Computed values

- W(PO4)2 in P-3m1: HSE06 hybrid DFT computed E_gap 3.10 eV
- Cs3CeSb2Te6 in C2/m, No. 12: HSE06 hybrid DFT computed E_gap 1.98 eV
- Cu2CdSnTe3S in Cm, No. 8: HSE06 hybrid DFT computed E_gap 0.69 eV
- Cs2Au3SnBi in R3m: HSE06 hybrid DFT computed E_gap 0.00 eV
- Ba3In2O6 in I4/mmm, No. 139: G0W0 with spin-orbit coupling computed E_gap 2.52 eV [observed: band gap = 2.8 eV (tetragonal, powder)]
- Ca2SnN2 in Cmce: HSE06 hybrid DFT computed E_gap 0.00 eV
- C20H20AsF6O4S8 in P-1, No. 2: r2SCAN+rVV10 computed E_gap 0.00 eV
- Sc2Ru3In in Cmmm, No. 65: HSE06 hybrid DFT computed E_gap 0.00 eV
- KCaDyCl6 in P-31c, No. 163: HSE06 hybrid DFT (remark: 4f levels left out) computed E_gap 6.81 eV
- CNI in R3m: HSE06+D3 computed E_gap 4.46 eV
- Fe3NiP2 in Pmc2_1, No. 26: r2SCAN meta-GGA computed E_gap 0.00 eV
- Po3Se2S4 in P1, No. 1: r2SCANh computed E_gap 1.52 eV
- C11H6Fe3N2O8S2 in P-1, No. 2: r2SCAN+rVV10 computed E_gap 2.27 eV
- Cs2HgSe2 in Pbam, No. 55, based on the r²SCAN-rVV10 crystal structure: DD-r2SCANH with spin-orbit coupling computed E_gap 3.67 eV [observed: band gap = 2.9 eV (powder, diffuse reflectance)]
- TlAs4F13 in I-4, No. 82: HSE06 hybrid DFT computed E_gap 6.81 eV
- SrMgF4 in Cmc2_1, No. 36: HSE06 hybrid DFT computed E_gap 9.23 eV